{"formula": "Mg₂ZnWO₆", "sg": "R3", "xc": "r²SCAN", "formation energy [eV per atom]": -2.48}
{"formula": "NiRhTeO₆", "sg": "P4₂nm", "xc": "r2SCAN+U", "magnetisation [T]": 0.36}
{"formula": "PbCrO4", "sg": "Pnma", "xc": "r²SCAN", "remark": "has imaginary modes; without LO-TO splitting", "highest zone-center phonon [cm⁻¹]": 980, "experimental value": "PbCrO4 (P21/c): highest zone-centre phonon 879 cm⁻¹ (295 K, Raman scattering)"}
{"formula": "EuSb₂O₄Cl", "sg": "P4/mmm", "xc": "r²SCAN", "magnetic moment [μB per atom]": 0.00}
{"formula": "Ca₆AgIn₂", "sg": "P4₂/mnm", "xc": "r²SCAN", "volume [Å³ per atom]": 31.4}
{"formula": "film of tetragonal CdZnTe₂(100) [zincblende (110)] on trigonal SrSb₂O₆(101̄1)", "xc": "r2SCAN+rVV10 with HSE06 band edges", "valence offset (film less substrate) [eV]": 2.70, "conduction offset (film less substrate) [eV]": -0.624}
{"formula": "Ba₂MnTeSe₂", "sg": "Pnma", "xc": "r2SCAN+rVV10 and PBEsol+U", "electronic permittivity": 6.37, "ionic permittivity": 5.58, "refractive index": 2.52, "birefringence": 0.049, "reflectance below the gap": 0.187, "electronic polarisability [Å³ per formula unit]": 29.4}
{"formula": "CaMg2Ir", "sg": "Pnma", "xc": "r²SCAN", "interband ε2 (3 eV)": 9.1, "interband ε2 (5 eV)": 4.0}
{"formula": "C₅H₁₁KO₈S", "sg": "P2₁", "xc": "r2SCAN+rVV10", "nearest neighbours (H–O) [Å]": 0.97, "nearest neighbours (H–C) [Å]": 1.09, "nearest neighbours (O–S) [Å]": 1.46, "nearest neighbours (K–O) [Å]": 2.73}
{"formula": "Sn3TeSe8", "sg": "R-3m", "case": "at 300 K", "xc": "r2SCAN+rVV10", "median speed (heat carriers along the worst direction) [km/s]": 1.1, "median lifetime (heat carriers along the worst direction) [ps]": 55}
{"formula": "zinc blende MgTe", "xc": "HSE06", "magnetic moment [μB per atom]": 0.00}
{"formula": "CsPa₂Br₈", "sg": "P1̄", "xc": "r2SCAN+rVV10", "computed least direct gap [eV]": 0.65, "computed band gap with spin-orbit coupling [eV]": 0.48}
{"formula": "Bi4O4Se3", "sg": "Amm2", "xc": "HSE06 + spin-orbit coupling", "undoped Seebeck coefficient (600 K) [μV/K]": 204, "undoped Seebeck coefficient (900 K) [μV/K]": 128}
{"formula": "SrCaGa4O8", "sg": "Imm2", "case": "electrons", "xc": "HSE06 + spin-orbit coupling", "Seebeck coefficient at 600 K (doping 1e+18 per cm³) [μV/K]": -455, "Seebeck coefficient at 600 K (doping 1e+19 per cm³) [μV/K]": -261, "Seebeck coefficient at 600 K (doping 1e+20 per cm³) [μV/K]": -98}
{"formula": "SrNiRuSiGe", "sg": "P4̄m2", "case": "2 + 2 superlattice", "xc": "r²SCAN", "remark": "doubtful: the k-mesh, or the interpolation on it, may be too coarse", "density of states within about 0.4 eV of the Fermi level [states/eV per atom]": 0.427}
{"formula": "BaSr₄Cu₂N₄", "sg": "P4/ncc", "xc": "r²SCAN", "energy above hull [meV/atom]": 7, "cohesive energy [eV/atom]": 3.90, "density [g/cm³]": 4.63}
{"formula": "NaTi₂I₆", "sg": "C2", "xc": "HSE06", "computed band gap [eV]": 0.99}
{"formula": "MgAg₅", "sg": "P6̄2m", "xc": "r²SCAN", "reflectance (450 nm) [%]": 88, "reflectance (550 nm) [%]": 91, "reflectance (633 nm) [%]": 91, "reflectance (650 nm) [%]": 91}
{"formula": "Zr₂Pt₂AlSb", "sg": "I4̄2d", "xc": "r²SCAN", "formation energy [eV per atom]": -1.17}
{"formula": "C32H28Cl2CuN4", "sg": "P-1", "xc": "HSE06", "computed least direct gap [eV]": 3.05}
{"formula": "Sr2Ag2Al", "sg": "Immm", "xc": "PBEsol", "lowest optical phonon at the zone centre (negative if imaginary) [cm⁻¹]": 82.22, "electron-phonon coupling constant λ": 0.340, "electrons' mean free path at 300 K [nm]": 7.069}
{"formula": "La4S7", "sg": "I-42m", "xc": "r²SCAN", "absorption of a small sphere in water (400 to 700 nm) [μm²/μm³]": 3.8, "absorption of a small sphere in water (700 to 1350 nm) [μm²/μm³]": 19}
{"formula": "K₂TlInCl₄", "sg": "P2/m", "xc": "r2SCAN+rVV10", "distance to the next valence band [eV]": 0.68}
{"formula": "Li4Ag3CaF12", "sg": "Im-3", "xc": "r²SCAN", "nearest neighbours (Li–F) [Å]": 1.97, "nearest neighbours (Ag–F) [Å]": 2.10, "nearest neighbours (Ca–F) [Å]": 2.59}
{"formula": "2H-AlP", "xc": "r²SCAN", "elastic constant (C11) [GPa]": 164, "elastic constant (C12) [GPa]": 61.3, "elastic constant (C13) [GPa]": 43.9, "elastic constant (C33) [GPa]": 186, "elastic constant (C44) [GPa]": 41.1}
{"formula": "Cs2AgSbTe4", "sg": "Fddd", "xc": "r2SCAN+rVV10", "formation energy [eV per atom]": -0.59}
{"formula": "CsCdVBr₆", "sg": "C2", "xc": "r2SCAN+U+rVV10", "nearest neighbours (V–Br) [Å]": 2.54, "nearest neighbours (Cd–Br) [Å]": 2.75, "nearest neighbours (Cs–Br) [Å]": 3.55}
{"formula": "BiSc₃Te₂", "sg": "I4/mmm", "xc": "r²SCAN", "superconducting gap [meV]": 0.23, "gap spread [%]": 230, "London penetration depth [nm]": 57, "coherence length [nm]": 310, "Sommerfeld coefficient with phonon enhancement [mJ/(K² mol of formula units)]": 14, "states of both spins at Fermi level [per eV per atom]": 0.64}
{"formula": "C₁₂H₈CuN₆O₇", "sg": "C2/c", "xc": "r2SCAN+rVV10", "mean Bader charge (Cu) [e]": 1.19, "mean Bader charge (C) [e]": 0.39, "mean Bader charge (O) [e]": -0.64, "mean Bader charge (N) [e]": -0.39, "mean Bader charge (H) [e]": 0.12}
{"formula": "RuAl(110) on 4H-type SiC(112̄0)", "xc": "r2SCAN+rVV10 with HSE06 band edges", "electron barrier [eV]": 1.71}
{"formula": "m-HfO₂", "case": "Lu-Sc pair (Lu_Hf–Sc_Hf)", "xc": "PBE0", "remark": "the host may rearrange around Lu_Hf–Sc_Hf(+2); the host may rearrange around Lu_Hf–Sc_Hf(+1)", "transition level above valence band (+2/+1) [eV]": 0.62}
{"formula": "Hf₀.₅Zr₀.₅O₂", "sg": "P2₁/c", "case": "random substitutional alloy", "xc": "HSE06", "computed band gap [eV]": 5.35}